Computed values

Ag3F8Zn2 (C2/m, monoclinic) by hybrid DFT (HSE06) -> maximum absolute local magnetic moment on Ag (atomic-sphere integration) 0.31 μB, maximum absolute local magnetic moment on F (atomic-sphere integration) 0.12 μB
Lu3RhS6 (Fdd2, orthorhombic) by G₀W₀@r²SCAN, before the exciton -> calculated G₀W₀ quasiparticle gap (excitonic effects neglected) 2.59 eV
CdMgTe2(01-15) surface (R3m, rhombohedral) by r²SCAN+rVV10 (remark: may be polar) -> E_surf 0.55 J/m²
HgGeS (Pmmn) by r²SCAN+rVV10 -> ρλ figure of merit along the worst transport axis 230 ×10⁻¹⁶ Ω m²
La3S2Te2 (C2/m, monoclinic) by r²SCAN+rVV10 -> normalized first moment of the occupied Te 5p projected density of states about E_F -3.44 eV, occupation n_3p per S atom 4.6, normalized first moment of the occupied S 3p projected density of states about E_F -4.09 eV
manganoquadratite (AgAsMnS3) by DFT (r2SCAN) -> modulus of elasticity in shear 17.3 GPa, Young's modulus of elasticity 46.4 GPa, Poisson's ratio σ 0.34, theoretical density 4.66 g/cm^3, bulk modulus B 48.6 GPa, Ranganathan–Ostoja-Starzewski anisotropy index 0.62
Ga3I7Zr (Cm, monoclinic) by r²SCAN+rVV10 -> occupation n_4s per Ga atom 1.9, centre of gravity of the occupied Ga 4s states with respect to the top of the valence band -4.10 eV, occupation n_4p per Ga atom 1.1, occupation n_4d per Zr atom 2.7, occupation n_5p per I atom 5.2, centre of gravity of the occupied I 5p states with respect to the top of the valence band -2.63 eV
AlCd2In3Se8 (R-3m, rhombohedral) by hybrid DFT (HSE06) -> theoretical density 5.667 g/cm^3, mean nearest-neighbour distance 2.639 Å, lattice constant a 7.999 Å, cell parameter along the c axis 19.48 Å, ⟨d⟩ from the Se site to its 4 NNs 2.695 Å
C7H8N2S (P21/c, monoclinic) by r²SCAN+rVV10 -> electron effective mass m* 4.80 m_0
InO6Sr2U (P21/c, monoclinic) by r²SCAN+U -> U spin moment magnitude (with SOC) 0.83 μB
CuTe3 (R-3m, rhombohedral) by r²SCAN+rVV10 -> Cu–Te nearest-neighbor distance 2.71 Å, nearest-neighbour Te–Te distance 3.19 Å
CaF6LiTm (P42nm, tetragonal), interstitial F by r²SCAN with HSE06 band edges (remark: 4f levels left out) -> (+/-) thermodynamic transition level above the valence band edge 1.23 eV, (+/-) thermodynamic transition level below the conduction band edge 8.02 eV
S3SeZn4 (Pmm2, orthorhombic), temperature: 600, bands: hse06, carriers: holes, doping: 19 by derived from AMSET without the carriers' screening of phonons (r²SCAN's bands fitted to HSE06's, with spin-orbit coupling), and from the phonons' Boltzmann equation (r²SCAN+rVV10) -> figure of merit zT at 600 K and optimal hole doping, with κ_l scaled from its 300 K value 0.041
Cl2F4OsTl2 (C2/m, monoclinic) by DFT (r2SCAN) -> calculated E_g 0.64 eV
P63/mmc InGaO3(0001) on P63/mmc GaSe(0001) by r²SCAN+rVV10 -> ideal work of separation 0.273 J/m², minimum interfacial distance 3.17 Å, interface dipole potential step ΔV -0.782 eV
AlB2P3 (P3m1, trigonal) by r²SCAN+D3(BJ)-ATM -> volume per atom 14.3 Å³ per atom
Hg5STe4 (R3m, rhombohedral) by r²SCAN+rVV10 -> modulus of elasticity in shear 12 GPa, Young's modulus of elasticity 33 GPa
CdGaAsS (Pmm2) by hybrid DFT (HSE06) -> calculated E_g 1.18 eV
tuite (Ca3O8P2) by HSE06, on the structure from r²SCAN, of the electrons alone, at long wavelengths -> optical birefringence from the HSE06 hybrid functional 0.021, refractive index from the HSE06 hybrid functional 1.711 [experimental value: refractive index 1.706 (at 589 nm, along c, immersion method); Ca3O8P2 (α, P21/c): size of the birefringence 0.003]
AlCTi2 MAX phase, dilute solid solution of silver by DFT (r2SCAN) (remark: it replaces Al) -> solution energy referenced to the solute chemical potential at saturation 0.57 eV, ΔV 0.6 Å³ per solute atom
C2H6N10O2 (P-1, triclinic) by HSE06+BSE -> binding energy of the lowest Q = 0 exciton 1.700 eV, excitation energy of the lowest-lying bright excitonic state 3.409 eV, RI at 589 nm (incl. excitons) 1.872
S3SnSr (Cmcm, orthorhombic), 600 K by DFT (r2SCAN) -> wavenumber below which vibrational modes carry 50% of the heat current 51 1/cm, wavenumber below which vibrational modes carry 90% of the heat current 146 1/cm
triclinic In4Sn3O12(01-1) deposited on cubic HfO2(111) by r²SCAN+rVV10 with HSE06 band edges -> VBM of In4Sn3O12 relative to HfO2 -0.56 eV, CBM of In4Sn3O12 relative to HfO2 -3.21 eV
P12Ru19Zr5 (P-62m, hexagonal) by DFT (r2SCAN) -> PDOS(E_F) of zirconium 4d orbitals per eV per atom of Zr 0.66, PDOS(E_F) of ruthenium 4d orbitals per eV per atom of Ru 0.52, PDOS(E_F) of phosphorus 3p orbitals per eV per atom of P 0.16